DFT results

We ran r2SCAN+rVV10 shifted to the HSE06 gap on Hg2AsBr (Pmma) and found that its refractive index at 589 nm (along a) is 2.78, its refractive index at 589 nm (along b) is 4.96 and its refractive index at 589 nm (along c) is 3.12.
We ran DFT (r2SCAN) on rhombohedral barium bismuthate (R-3) (-0.8% strain applied along the [0001] axis) (remark: without LO-TO splitting) and found that its highest zone-center phonon frequency is 522 cm-1. When unstrained BaBiO3 (monoclinic distorted perovskite, C2/m) is measured, the highest zone-centre phonon is 570 cm⁻¹ (Raman scattering).
When LaAu4Zn6 (P-6m2) is calculated with DFT (r2SCAN), the mean Bader charge (La) is 1.70 e, the mean Bader charge (Au) is -1.00 e and the mean Bader charge (Zn) is 0.38 e.
When K2Se2 (P-62m) is calculated with r2SCAN+rVV10, the mean Bader basin volume (K) is 23.1 Å³ and the mean Bader basin volume (Se) is 42.7 Å³.
We ran r2SCAN with spin–orbit coupling on holes in Y2Ti2O5Se2 (I4/mmm) (remark: The undoped crystal's own electrons and holes change the coefficient by 10 μV/K or more up to 10¹⁹ per cm³ at 600 K and up to 10²⁰ at 900 K, and the second set's often at heavier doping and lower temperature too. Those values, of which some even have their sign reversed, hang on the gap, and on giving electrons and holes the same relaxation time. r2SCAN usually makes a gap too narrow. HSE06 gives these bands a gap of 1.13 eV) and found that its Seebeck coefficient at 900 K (doping 1e+18 per cm³) is -63 μV/K, its Seebeck coefficient at 900 K (doping 1e+19 per cm³) is 24 μV/K, its Seebeck coefficient at 900 K (doping 1e+20 per cm³) is 236 μV/K and its Seebeck coefficient at 900 K (doping 1e+21 per cm³) is 146 μV/K.
We ran HSE12s on La4Zn2O (I4/mmm) and found that its density of states within about 0.2 eV of the Fermi level is 0.352 states/eV per atom.
We ran DFT (r2SCAN) on NiRuPt6 (C2/m) and found that its quadrupole coupling size (Ru) is 25.6 MHz and its highest NQR line (Ru) is 7.63 MHz.
We ran r2SCAN+rVV10 on TbDyNBrCl2 (C2/m) and found that its distance to the next valence band is 0.46 eV.
When SrO(100) deposited on cubic C(100) is calculated with r2SCAN+rVV10, the work of separation is 0.59 J/m², the shortest distance across is 2.98 Å and the interface dipole is -1.10 eV.
When DyAgTe2 (P-421m) is calculated with r2SCAN+rVV10 and r2SCAN, the electron Frohlich coupling is 0.739, the electron polaron binding is 13 meV, the electron polaron mass is 0.39 m_e, the hole Frohlich coupling is 0.794, the hole polaron binding is 14 meV and the hole polaron mass is 0.48 m_e.
When Ni2NbIn (Fm-3m) is calculated with DFT (r2SCAN), the bulk modulus is 183 GPa.
We ran Stillinger-Weber (force field) on CdHgSe2 (P-4m2) (at a pressure of 8 GPa) and found that its volume is 25 Å³/atom.